Calculations on the N vacancy (V(N)) in cubic Zn4P6ON12 (I-43m) with r²SCAN with HSE06 band edges (remark: further charges may be stable) yield an E_ZPL (hole capture, initial charge -1) of 2.84 eV, a relaxation energy for hole capture in charge state -1 of 0.73 eV, a mean energy of the phonons coupled to hole capture by a centre of charge -1 of 79 meV, a ΔEb (classical, nonradiative hole capture, q = -1) of 1.51 eV, a photoluminescence peak energy for radiative recombination of a valence-band hole with the defect in charge state -1 of 2.11 eV and a free-to-bound emission linewidth at 300 K (hole capture in charge state -1) of 0.60 eV.
Calculations on a chemically disordered alloy of Gd0.375Y0.625VO3 (Pnma) with r²SCAN+U yield a heat of formation of -3.27 eV/atom.
With DFT-r2SCAN, we obtain for rhombohedral YSc5 (R32) a DOS at EF of 0.84 per eV per atom.
Calculations on the (110) surface of orthorhombic HgGaSbTe (I212121) with DFT-r2SCAN yield a γ_surf of 0.36 J m⁻².
Measurements on In0.8Ga0.2As (alloy, F-43m) find a highest zone-centre phonon of 250 cm⁻¹ (far-infrared reflectivity). Calculations on tetragonal ordered In0.8Ga0.2As (I-4) with DFT-PBEsol (remark: without LO-TO splitting) yield a highest phonon wavenumber at q = 0 (without LO–TO splitting) of 240 cm^-1.
With DFT-r2SCAN, we obtain for IrSi64 (P-43m) an absolute value of the spin moment μS at the Ir site (SOC included) of 0.27 μB and a total spin moment (SOC included) of 0.85 μB per formula unit.
With DFT-r2SCAN, we obtain for W3CoB4 (Pmm2) a stiffness coefficient c11 of 593 GPa, a stiffness coefficient c12 of 202 GPa, a stiffness coefficient c13 of 234 GPa, a stiffness coefficient c22 of 569 GPa, a stiffness coefficient c23 of 245 GPa and a stiffness coefficient c33 of 551 GPa.
With Stillinger-Weber (force field), we obtain for rhombohedral ordered ZnS0.5Te0.5 (R3m) (+3% (10-10) biaxial strain) a cell volume per atom of 25.1 Å³ per atom.
With DFT-r2SCAN, we obtain for orthorhombic TmPtAl (Pnma) a plasma frequency ωp of 3.8 eV, a Fermi-surface rms of the electron group velocity of 0.51 ×10⁶ m/s, a total DOS at the Fermi level (both spins) of 0.40 per eV per atom, an electron-phonon interaction constant λel-ph of 0.35, a transport electron-phonon coupling constant of 0.34 and a phonon energy at which the cumulative transport electron-phonon coupling reaches half its total of 11 meV.
Calculations on Pb2PaCl8 (C2/m) with r²SCAN+rVV10 yield an electron m* (∥ b) of 23 m₀.
Calculations on trigonal RhSi4 (P3121) with DFT-r2SCAN yield a product of resistivity and electron mean free path along the least favourable axis of 32.5 ×10⁻¹⁶ Ω m².
Calculations on orthorhombic La4As3Se (Pmmm) with r²SCAN+rVV10 yield a product of resistivity and electron mean free path along the least favourable axis of 32.1 ×10⁻¹⁶ Ω m².
Calculations on an ultrathin sheet of monoclinic HfPt4S4Se6 (C2/m) (layer count 2) with HSE06+D3(BJ) yield a computed Eg^dir of 1.470 eV.
Calculations on orthorhombic RbNaAg2Br4 (I222) with r²SCAN+rVV10 yield a me* along a of 0.42 m₀, an electron m* (∥ b) of 0.49 m₀ and an electron effective mass along c of 0.82 m₀.
With DFT-r2SCAN, we obtain for triclinic Na6Zn(SO4)4·2H2O (P-1) a shear modulus of elasticity of 22.8 GPa, an E-modulus of 58.2 GPa, a Poisson coefficient of 0.28, a theoretical density of 2.79 g/cm3, a bulk modulus of 42.4 GPa and a universal anisotropy of 0.56.
With r²SCAN with spin–orbit coupling, we obtain for p-type carriers in orthorhombic BaCaSn (Pnma) (remark: The undoped crystal's own electrons and holes change the coefficient by 10 μV/K or more up to 10¹⁹ per cm³ at 600 K and up to 10²⁰ at 900 K, and the second set's often at heavier doping and lower temperature too. Those values, of which some even have their sign reversed, hang on the gap, and on giving electrons and holes the same relaxation time. r2SCAN usually makes a gap too narrow. HSE06 gives these bands a gap of 0.57 eV) a largest ratio of power factor to scattering time at 300 K of 8.4 ×10¹⁰ W/(m K² s), a largest ratio of power factor to scattering time at 600 K of 16 ×10¹⁰ W/(m K² s) and a largest ratio of power factor to scattering time at 900 K of 21 ×10¹⁰ W/(m K² s).
With DFT-PBEsol, we obtain for trigonal KNiRhCl6 (P312) a maximum site-projected spin moment of 1.413 μB.
Calculations on tetragonal Ca2Cu3ZnAl4 (P-4m2) with DFT-r2SCAN yield a plasma frequency of 5.94 eV, a root-mean-square Fermi velocity of 7.72 ×10⁵ m/s, a ρλ of 11.1 ×10⁻¹⁶ Ω m², a minimum plasma frequency of 4.98 eV, a highest plasma frequency ωp in any direction of 6.37 eV and a ρ0λ along the best axis of 9.49 ×10⁻¹⁶ Ω m².
With WC, we obtain for orthorhombic Bi2SeO6 (Ccce) (remark: doubtful) a directional harmonic mean hole mass ⟨1/mh*⟩⁻¹ of 1.576 m₀.
With r²SCAN+rVV10, we obtain for monoclinic Ba2GeTe3 (C2/c) a mean Bader charge on barium atoms of 1.39 e, a mean Bader charge on germanium atoms of 0.53 e and a mean Bader charge on tellurium atoms of -1.10 e.
Calculations on Tl2PaSb2S6 (C2/m) with r²SCAN+rVV10 yield a volume magnetization μ0M of 0.038 T.
With DFT-r2SCAN, we obtain for the neutral W vacancy (V(W)) in rhombohedral La6WO12 (R-3) (at the W-rich extreme) a defect formation energy without geometry optimisation of 19.67 eV and a total moment difference (final − initial) of 2 μB.
Calculations on tetragonal SrRu2GeP (I4mm) with DFT-r2SCAN yield a lattice parameter a of 4.169 Å, a lattice parameter c of 10.62 Å, a theoretical density of 7.077 g/cm3, an average nearest-neighbor distance of 2.534 Å and an average distance from P to its 4 nearest neighbors of 2.311 Å.
Calculations on tetragonal AgAu2Te4 (I41/a) with r²SCAN+rVV10 yield an unscreened free-electron (Drude) plasma energy of 2.07 eV, a minimum unscreened ħω_p over polarizations of 1.13 eV, a lowest plasmon excitation energy of 14.58 eV, a solar-weighted absorptance of an optically thick sample of 48 %, a luminous transmittance of a 10 nm thick film of 23 % and a width of the energy range where the principal components of Re ε differ in sign of 0.00 eV.